{"formula": "AuInSb2", "sg": "P4mm", "xc": "HSE06", "wavenumber of the lowest-lying optical phonon at the Brillouin zone centre (negative if imaginary) [cm⁻¹]": 19.51}
{"formula": "amorphous Si0.61Y0.39O1.451N0.236", "xc": "r2SCAN+rVV10", "remark": "a learned potential made the glass; this method failed its lab check; its conductivities tend to be low", "κAF at 600 K [W/(m K)]": 0.918}
{"formula": "amorphous Ge32Te40Se28", "xc": "r2SCAN+rVV10", "remark": "a learned potential made the glass; this method failed its lab check; its conductivities tend to be low", "κAF at 100 K [W/(m K)]": 0.123, "κAF at 150 K [W/(m K)]": 0.128, "κAF at 200 K [W/(m K)]": 0.131, "κAF at 250 K [W/(m K)]": 0.132, "κAF at 400 K [W/(m K)]": 0.133, "κAF at 500 K [W/(m K)]": 0.133}
{"formula": "CuSnCl3", "sg": "Pm, No. 6", "xc": "HSE06", "unit cell dimension a [angstrom]": 5.990, "b-axis lattice constant [angstrom]": 4.151, "c-axis length [angstrom]": 6.079, "crystallographic density Dx [g cm⁻³]": 3.253, "average nearest-neighbor distance ⟨dNN⟩ [angstrom]": 2.396, "cell angle beta (conventional cell) [degrees]": 102.9}
{"formula": "MnIn2HfO6", "sg": "R3, No. 146", "xc": "r2SCAN+U and HSE06", "elastic modulus c11 [GPa]": 285, "elastic modulus c12 [GPa]": 154, "elastic modulus c13 [GPa]": 113, "elastic modulus c33 [GPa]": 221, "elastic modulus c44 [GPa]": 57.6, "elastic modulus c14 [GPa]": 11.9}
{"formula": "BiSbTe3", "sg": "R3m, No. 160", "case": "hole carriers", "xc": "r2SCAN with spin–orbit coupling", "remark": "The undoped crystal's own electrons and holes change the coefficient by 10 μV/K or more up to 10¹⁹ per cm³ at 300 K, up to 10²⁰ at 600 K and up to 10²⁰ at 900 K, and the second set's often at heavier doping and lower temperature too. Those values hang on the gap, and on giving electrons and holes the same relaxation time. r2SCAN usually makes a gap too narrow. HSE06 gives these bands a gap of 0.06 eV", "thermoelectric power (TEP) at 600 K with doping of 1e+18 per cubic centimetre [uV/K]": 30, "thermoelectric power (TEP) at 600 K with doping of 1e+19 per cubic centimetre [uV/K]": 77, "thermoelectric power (TEP) at 600 K with doping of 1e+20 per cubic centimetre [uV/K]": 169, "thermoelectric power (TEP) at 600 K with doping of 1e+21 per cubic centimetre [uV/K]": 70}
{"formula": "CaRhO3 (100) surface", "sg": "Cmcm, No. 63", "case": "outermost layer CaRhO3, subsurface CaRhO3", "xc": "r²SCAN", "specific surface energy [J/m^2]": 1.99}
{"formula": "amorphous Si74H26 (density 2.096 g/cm³)", "xc": "r2SCAN+rVV10", "remark": "a learned potential made the glass", "harmonic vibrational heat capacity per unit mass at 100 K [kJ/(kg K)]": 0.314, "harmonic vibrational heat capacity per unit mass at 150 K [kJ/(kg K)]": 0.488, "harmonic vibrational heat capacity per unit mass at 200 K [kJ/(kg K)]": 0.630, "harmonic vibrational heat capacity per unit mass at 250 K [kJ/(kg K)]": 0.736, "harmonic vibrational heat capacity per unit mass at 300 K [kJ/(kg K)]": 0.814, "harmonic vibrational heat capacity per unit mass at 400 K [kJ/(kg K)]": 0.913}
{"formula": "Co3NiPt5", "sg": "Cmcm", "case": "(010) surface", "xc": "r²SCAN", "vacuum work function [eV]": 5.20}
{"formula": "Hf6Pd7Ga16", "sg": "Fm-3m", "xc": "r²SCAN", "interband imaginary permittivity ε″ at 0.5 eV": 47, "interband imaginary permittivity ε″ at 0.75 eV": 32, "interband imaginary permittivity ε″ at 1 eV": 29, "interband imaginary permittivity ε″ at 1.25 eV": 35, "interband imaginary permittivity ε″ at 1.5 eV": 32, "interband imaginary permittivity ε″ at 2 eV": 26}
{"formula": "YTiPt6", "sg": "P4/mmm, No. 123", "xc": "r²SCAN", "calculated band gap [eV]": 0.00}
{"formula": "BaSr2Ga2Ge2", "sg": "Immm", "xc": "r²SCAN", "electron-phonon coupling strength": 0.42, "relative contribution of the three lowest phonon branches to λ [%]": 41, "superconducting transition temperature [K]": 0.30, "superconducting critical temperature Tc (anisotropic calculation) [K]": 0.41, "McMillan superconducting critical temperature [K]": 0.34, "Allen–Dynes Tc [K]": 0.34}
{"formula": "FeNi2Pt", "sg": "P4/mmm", "xc": "r²SCAN", "lightness (L*)": 86, "CIELAB a*": 1, "b* coordinate in CIELAB colour space": -1, "C* value in CIELAB color space": 1}
{"formula": "MgHf2Ni9", "sg": "P4/mmm, No. 123", "case": "+0.8% (001) biaxial strain", "xc": "PBEsol", "atomic volume [Å³ per atom]": 12.2}
{"formula": "Mg2Ta2O7", "sg": "C2/m, No. 12", "xc": "optB86b-vdW+U", "orientationally averaged effective hole mass (harmonic average) [mₑ]": 1.592}
{"formula": "Ni2ScSbO6", "sg": "R3", "experiment": "ordered moment = 1.87 μB (for Ni, in a helical model with equal moments, at 1.7 K, by neutron diffraction, on a powder)", "xc": "HSE06", "maximum magnitude of the atomic-sphere moment μ(Ni) [μB]": 1.70}
{"formula": "CaBi2PuO8", "sg": "Cmmm", "xc": "r²SCAN", "abs(m_spin) on Pu (SOC) [μB]": 1.81}
{"formula": "ScTi3Sb2", "sg": "I4mm", "xc": "r²SCAN", "real part of the dielectric function at 633 nm": 0.15, "imaginary dielectric function ε2(633 nm)": 14}
{"formula": "Am2O2Se", "sg": "P-3m1, No. 164", "xc": "r²SCAN", "calculated energy gap Eg in the insulating spin channel [eV]": 2.79}
{"formula": "SnS2", "sg": "I4/mmm, No. 139", "experiment": "SnS2 (P-3m1): highest zone-centre phonon = 339 cm⁻¹ (single crystal, room-temperature far-infrared reflectivity)", "xc": "rVV10", "remark": "without LO-TO splitting", "maximum zone-center phonon frequency (no LO-TO splitting) [cm⁻¹]": 213}
{"formula": "CaLaAuZn", "sg": "F-43m, No. 216", "case": "silver substitutional on gold, site fraction 1/8", "xc": "mBEEF", "near-Fermi-level density of states (DOS, window half-width ≈ 0.4 eV) [states/eV per atom]": 0.662}
{"formula": "Au4Al (111) surface", "sg": "P213, No. 198", "case": "outermost layer 3 Au, subsurface 3 Au and 3 Au", "xc": "r²SCAN", "vacuum work function [eV]": 4.97}
{"formula": "La2MgO2Se2", "sg": "P-4m2, No. 115", "xc": "r²SCAN", "refractive index n⊥ for polarisation normal to c": 2.303, "refractive index nc (E ∥ c)": 2.227}
{"formula": "orthorhombic perovskite PrRuO3", "xc": "r²SCAN", "bulk modulus divided by modulus of rigidity": 3.10, "P-wave velocity VP [km s⁻¹]": 6.04, "shear-wave speed cs [km s⁻¹]": 2.87, "average sound velocity [km s⁻¹]": 3.23, "θ_Debye [K]": 415, "glass limit of κ_lat [W/(m K)]": 1.2}